Calculated properties

- TiNbMo2 intermetallic [Fm-3m, #225]: r²SCAN bulk modulus 201 GPa
- diantimony trioxide [Cmcm, #63]: GGA-PBE volume 28.7 Å³ per atom [measured: Sb2O3 (Fd-3m): volume = 17.10 Å³/atom (diffraction)]
- indium gallium sulfide (InGaS2) [P-3m1, #164], free-standing 2D crystal, 1L nanosheet: PBE+D3(BJ) cleavage energy 0.29 J/m²
- V2ReIr intermetallic [Fm-3m, #225]: r²SCAN shear modulus 120 GPa, Young's modulus 314 GPa
- ZB indium monophosphide, ε_[001] = -2.25%, uniaxial: GLLB-SC hole mass (harmonic mean over directions) 0.176 m_e [measured: unstrained InP (sphalerite, F-43m): hole mass = 0.4 m_e]
- Mn3Co6Ge2Si [P-3m1]: r²SCAN computed band gap 0.00 eV
- potassium manganese oxide (KMn2O4) [P1, #1]: r2SCAN+U density 3.75 g/cm³, energy above competing phases 43 meV/atom
- hafnium(IV) carbide [Fm-3m, #225], in the NbC lattice: GGA-PBEsol density of states within about 0.2 eV of the Fermi level 0.138 states/eV per atom, Drude plasma energy (mean over directions) 3.586 eV, resistivity times mean free path, ρλ (mean over directions) 27.47 10⁻¹⁶ Ω m²